First-principles data

tetragonal Ga1 Ge1 Sn2 (I-42d) was studied in r2SCAN, where its formation energy equals 0.10 eV per atom. Within r2SCAN+rVV10, tetragonal B4 Os4 Tb1 (P42/n) (remark: 4f moments left out) is found to have a net magnetic moment of 0.00 μB per atom. Electrons in CaMgP2Se6 (R3) was studied in r2SCAN + spin-orbit coupling, where its Seebeck coefficient at 300 K (doping 1e+18 per cm³) equals -597 μV/K, its Seebeck coefficient at 300 K (doping 1e+19 per cm³) equals -399 μV/K, its Seebeck coefficient at 300 K (doping 1e+20 per cm³) equals -204 μV/K and its Seebeck coefficient at 300 K (doping 1e+21 per cm³) equals -42 μV/K. Within r2SCAN + spin-orbit coupling, monoclinic As1 Ba2 Bi1 Zn1 (P21/m) (remark: The undoped crystal's own electrons and holes change the coefficient by 10 μV/K or more up to 10¹⁸ per cm³ at 600 K and up to 10¹⁹ at 900 K, and the second set's often at heavier doping and lower temperature too. Those values hang on the gap, and on giving electrons and holes the same relaxation time. r2SCAN usually makes a gap too narrow. HSE06 gives these bands a gap of 0.57 eV) is found to have a undoped Seebeck coefficient (300 K) of 283 μV/K, a undoped Seebeck coefficient (600 K) of 138 μV/K and a undoped Seebeck coefficient (900 K) of 85 μV/K. Within r2SCAN, tetragonal In3 Zr1 (I4/mmm) is found to have a reflectance (450 nm) of 62 %, a reflectance (550 nm) of 61 %, a reflectance (633 nm) of 56 % and a reflectance (650 nm) of 56 %. monoclinic Ba3 Mg2 P4 (C2/m) was studied in r2SCAN+rVV10, where its field gradient Vzz (Mg) equals -0.90 ×10²¹ V/m², its field gradient's asymmetry (Mg) equals 0.89, its quadrupole coupling size (Mg) equals 4.33 MHz and its highest NQR line (Mg) equals 1.17 MHz. monoclinic I6 Mn1 Ru1 (C2/m) was studied in rev-vdW-DF2, where its net magnetic moment equals 0.56 μB per atom. trigonal Ba1 O2 Zn1 (P3121) (uniaxial strain ∥ [1-100]: -1%) was studied in Hartree-Fock, where its theoretical smallest direct gap equals 11.62 eV. monoclinic Cu1 Hg1 O6 Se2 (P21/c) was studied in r2SCAN, where its mean electron effective mass equals 42.00 electron masses. Within r2SCAN+rVV10, hexagonal Bi5 Ce3 Mn1 (P63/mcm) is found to have a volume of 28.7 Å³ per atom. Experiment gives it a volume of 28.70 Å³/atom (193 K, diffraction). Within HSE06, trigonal Al1 B1 Ga1 P3 (P3m1) (at 16 GPa) is found to have a theoretical smallest direct gap of 2.361 eV. The (110) facet of tetragonal Al3 Cu2 Rh1 (P4/mmm) (10.7 Å thick film) was studied in MACE-MPA-0 (machine-learned potential), where its surface energy equals 1.12 J/m². orthorhombic Rh1 Sc3 (Pnma) was studied in r2SCAN, where its lattice constant a equals 6.639 Å, its lattice constant b equals 8.478 Å and its lattice constant c equals 6.065 Å. Within LDA, the (10-11) facet of hexagonal Al3 N1 Zr5 (P63/mcm) is found to have a surface energy of 2.08 J/m². Within r2SCAN, a two-dimensional structure of Ga2 Mn2 Se5 (remark: not the ground state; doubtful: it includes the strain energy of another functional's geometry) is found to have a formation energy of -0.79 eV per atom. Within r2SCAN, Ag2Au7Al2 (Imm2) is found to have a states at the Fermi level per eV per atom of its element (Ag 4d) of 0.042, a states at the Fermi level per eV per atom of its element (Au 5d) of 0.077 and a states at the Fermi level per eV per atom of its element (Al 3p) of 0.36.